Calculated properties

Within a dielectric-dependent hybrid + spin-orbit coupling, AgNbO3/La0.5Bi0.5ScO3 on AgNbO3(001) is found to have a valence band lineup (AgNbO₃ measured from La₀.₅Bi₀.₅ScO₃) of -0.122 eV, a calculated energy gap of AgNbO₃ of 2.263 eV and a calculated energy gap of La₀.₅Bi₀.₅ScO₃ of 3.762 eV.
Within DFT (r2SCAN), GaLiSi₂O₆ clinopyroxene [C2/c] is found to have a mean atomic volume of 10.2 Å^3/atom. When GaLiSi2O6 (C2/c) is measured, the volume is 10.13 Å³/atom (diffraction).
Within hybrid DFT (HSE06), an interstitial F atom (Fᵢ) in glassy La₁₈.₁₈Si₁₈.₁₈O₆₃.₆₄ (at.%) (mean over sites) (remark: this method missed its lab check; a learned potential made the glass; only 3 of 6 sites gave a value) is found to have an unrelaxed charge transition level from E_VBM, 0 → -1 in the 0 geometry of 2.83 eV and a vertical transition level (0 → -1), depth below the conduction band minimum of 3.13 eV.
RuMgSb [Pnma] was studied in DFT (r2SCAN), where its formation energy per atom equals -0.26 eV per atom.
C3H12GaP [P21/m] was studied in r²SCAN+rVV10, where its energy above hull (E_hull) equals 144 meV/atom, its cohesive energy per atom equals 3.54 eV per atom and its calculated density equals 1.49 g/cm3.
Within hybrid DFT (HSE06), Al₅RhZr [P4/mmm] is found to have an elastic stiffness coefficient c33 of 257.7 GPa, an elastic stiffness coefficient c44 of 74.20 GPa and a VRH Poisson's ratio of 0.232.
Within DFT (r2SCAN), SrMnO2 [Cmc21] is found to have a compression modulus of 91 GPa.
Within DFT (r2SCAN), Rh₄YB₄ [P4₂/nmc] is found to have an Y root mean square displacement (1D RMSD) at 298 K of 0.074 angstrom, a Rh root mean square displacement (1D RMSD) at 298 K of 0.067 angstrom and a B root mean square displacement (1D RMSD) at 298 K of 0.083 angstrom.
Within hybrid DFT (HSE06), electrons trapped by the film itself in glassy Ge₃₃.₃₃O₆₆.₆₇ (at.%) (remark: this method missed its lab check; a learned potential made the glass; often inside a band) is found to have a trap level σ over sites (vertical transition -1 → -2, energies from Ev) of 0.16 eV.
CaSnN2 [I-42d] was studied in DFT (r2SCAN), where its εs equals 13.3.
Zn₃Ni₄Si [P4/mmm] was studied in DFT (r2SCAN), where its maximum ρλ over the transport axes equals 11.0 ×10⁻¹⁶ Ω m².
Within DFT (r2SCAN), AuCuSeS₃ [P2₁/m] is found to have a Bader volume averaged over Cu sites of 14.1 Å³, a Bader volume averaged over Au sites of 20.9 Å³, a Bader volume averaged over Se sites of 24.5 Å³ and a Bader volume averaged over S sites of 21.3 Å³.
ordered KTa₀.₇₅Nb₀.₂₅O₃ [Im3̄m] (+1% biaxial strain in the (111) plane) was studied in hybrid DFT (HSE06), where its mean atomic volume equals 12.8 Å^3/atom.
Within DFT (r2SCAN), VMo2Al [P42/mmc] is found to have a maximum ρλ over the transport axes of 24.2 ×10⁻¹⁶ Ω m².
InLa₇ [Fm3̄m] was studied in DFT (r2SCAN), where its formation energy per atom equals -0.15 eV per atom.
Within r²SCAN + spin-orbit coupling, PtNi [Cmmm] is found to have a spin magnetization μ₀M of 0.52 T. Measurements on Ni0.5Pt0.5 (alloy, Fm-3m) find a saturation moment per atom of 0.22 μB (average moment per atom).
Zr4GaC2 [Cmcm] was studied in DFT (r2SCAN) (remark: without LO-TO splitting), where its highest Γ-point phonon frequency equals 558 cm-1.
N incorporated on the Si sublattice (N_Si) in NaSi (sodium silicide) [C2/c] (site 8f at 0.06 0.2 0.69) was studied in r²SCAN with HSE06 band edges, where its (1+/1−) charge transition level above the VBM equals 1.21 eV and its (1+/1−) charge transition level below the CBM equals 0.47 eV.
ScLa₂Te [Cmme] was studied in hybrid DFT (HSE06), where its mean atomic volume equals 33.9 Å^3/atom.
The (110) surface of NaCdAs [F-43m] (18.4 Å film) was studied in DFT (r2SCAN), where its surface ionization potential equals 3.74 eV.
Na6Au7Cd16 [Fm-3m] was studied in DFT (r2SCAN), where its ε″ (interband, 0.5 eV) equals 130, its ε″ (interband, 0.75 eV) equals 72, its ε″ (interband, 1 eV) equals 38, its ε″ (interband, 1.25 eV) equals 28, its ε″ (interband, 1.5 eV) equals 27 and its ε″ (interband, 2 eV) equals 17.
Within r²SCAN+rVV10, C₁₂H₇Br₃O [P1̄] is found to have an energy above hull (E_hull) of 254 meV/atom, a cohesive energy per atom of 5.05 eV per atom and a calculated density of 2.28 g/cm3.
Within r²SCAN+rVV10, Sr₄PS₂ [Cmcm] is found to have a ratio of bulk modulus to shear modulus of 1.61, a P-wave velocity VP of 4.74 km s⁻¹, a transverse elastic wave velocity vt of 2.76 km s⁻¹, a mean sound speed of 3.06 km s⁻¹, a Debye temperature of 293 K and a minimum lattice thermal conductivity of 0.59 W m-1 K-1.
TiYP [Pnma] was studied in DFT (r2SCAN), where its mean atomic volume equals 19.0 Å^3/atom.